Simulation summary

## CsRbAuP (P21/m), neutral Rb vacancy, 32-atom cell
DD-r2SCANH results
calculated widest gap near the Fermi level: 1.194 eV
largest spin moment on one atom: 0.109 μB

## Ga3InP2Sb2 (No. 119)
PET-OMat-S (machine-learned potential) results
shear modulus (Hill average): 28.47 GPa
Young's modulus (Hill average): 72.16 GPa
highest zone-centre vibration of the computed cell: 298.1 cm⁻¹
energy relative to the Cmm2 order: 11.34 meV/atom
Poisson's ratio (Hill average): 0.268
Vickers hardness (empirical estimate): 4.299 GPa

## CaRb2Te4Th (No. 10)
r2SCAN+rVV10 results
mean Bader basin volume (Rb): 30.0 Å³
mean Bader basin volume (Ca): 15.1 Å³
mean Bader basin volume (Th): 24.3 Å³
mean Bader basin volume (Te): 52.7 Å³

## Fe4IrRhSi2 (P-4m2)
PBEsol results
formation energy: -0.4 eV per atom

## Mn3Si5 (No. 118)
r²SCAN results
formation energy: -0.2 eV per atom

## Se2Th (No. 62), p-type transport
HSE06 + spin-orbit coupling results
highest power factor over relaxation time (300 K): 9.0 ×10¹⁰ W/(m K² s)
highest power factor over relaxation time (600 K): 27 ×10¹⁰ W/(m K² s)
highest power factor over relaxation time (900 K): 45 ×10¹⁰ W/(m K² s)

## Pnma GeS(100) on P-3m1 Ge2Sb2Te5(0001)
r2SCAN+rVV10 results
work of separation: 0.34 J/m²
shortest distance across: 3.59 Å
interface dipole: 0.02 eV

## LaIrAs (I41md)
r²SCAN results
calculated band gap: 0.0 eV
expt.: band gap 0 eV (a metal, no gap)

## CaCd4F10 (No. 139)
r²SCAN results
formation energy: -2.8 eV per atom

## Li2O (Fm-3m), +1.6% biaxial strain in the (110) plane
r²SCAN results
lowest optical phonon at the zone centre (negative if imaginary): 417.9 cm⁻¹
mean electronic relative permittivity: 2.741
long-wavelength refractive index (mean over directions): 1.656
expt.: unstrained Li2O (Fm-3m): electronic permittivity 2.68 (infrared reflectivity), refractive index 1.644 (at 589 nm, handbook value)

## Ag2BaBr8Os (No. 2)
r2SCAN+rVV10 shifted to the HSE06 gap results
refractive index at long wavelengths: 2.36
electronic permittivity: 5.58
refractive index at 589 nm: 2.16
birefringence at long wavelengths: 0.232
birefringence at 589 nm: 0.365
onset of direct absorption at 1 per μm: 1.40 eV

## Ge2Ni2Np (No. 139)
r²SCAN results
states at the Fermi level per eV per atom of its element (Np 6d): 0.65
states at the Fermi level per eV per atom of its element (Np 5f): 0.50
states at the Fermi level per eV per atom of its element (Ni 3d): 0.82
states at the Fermi level per eV per atom of its element (Ge 4s): 0.035
states at the Fermi level per eV per atom of its element (Ge 4p): 0.32

## Br3CsLiNa (No. 63)
r2SCAN+rVV10 results
electrons per atom (filled shells, Cs 5p): 6.0
band centre from the valence band top (filled shells, Cs 5p): -6.37 eV
electrons per atom (filled shells, Br 4p): 5.8
band centre from the valence band top (filled shells, Br 4p): -0.82 eV

## BaS3Ti (No. 99)
PBEsol results
elastic constant C44: 37.77 GPa
Poisson's ratio (Hill average): 0.275
longitudinal speed of sound in a polycrystal: 5.256 km/s
transverse speed of sound in a polycrystal: 2.927 km/s
elastic Debye temperature: 348.5 K

## rock-salt MgSe
r²SCAN results
Frohlich mass (hole): 1.0 m_e
Frohlich mass (electron): 0.31 m_e

## Cu2O14Sr9Zn4 (No. 12), Sr_Zn center, on the 4i (0.4, 0, 0.46) site
r2SCAN with HSE06 band edges results
unpaired electrons (charge +1): 1
unpaired electrons (charge 0): 0.00

## CaFe6Mn2O24Sr7 (No. 38)
HSE06 results
calculated gap of one spin: 1.83 eV

## ordered Sr3Sb0.5P1.5 (No. 11)
HSE06 results
calculated least direct gap: 1.30 eV
calculated band gap with spin-orbit coupling: 1.27 eV
calculated least direct gap with spin-orbit coupling: 1.27 eV

## Cu6InO8(111) (No. 225)
r²SCAN results
surface energy: 0.8 J/m²

## Ga2Zr3 (No. 127)
r²SCAN results
density: 6.888 g/cm³
mean distance to the nearest neighbour: 2.714 Å
lattice constant a: 7.333 Å
lattice constant c: 3.704 Å
mean distance from the Ga site to its first shell of neighbours: 2.544 Å
expt.: a = 7.349, c = 3.692 Å (U3Si2 type)

## Hf3NZn3 (No. 227), Al at infinite dilution
r²SCAN results
remark: it replaces Zn
heat of solution at saturation: -0.04 eV
change of volume: 1.6 Å³ per solute atom

## WMo5 (C2/m)
HSE06 results
calculated band gap: 0.0 eV

## β-CNb2, Zr_Nb center, substituted fraction x = 1/18
HSE06 results
substitution energy: 0.3 eV

## GeMg2Rh4Zr (No. 123)
MACE-MPA-0 (machine-learned potential) results
lowest optical phonon at the zone centre (negative if imaginary): 110.5 cm⁻¹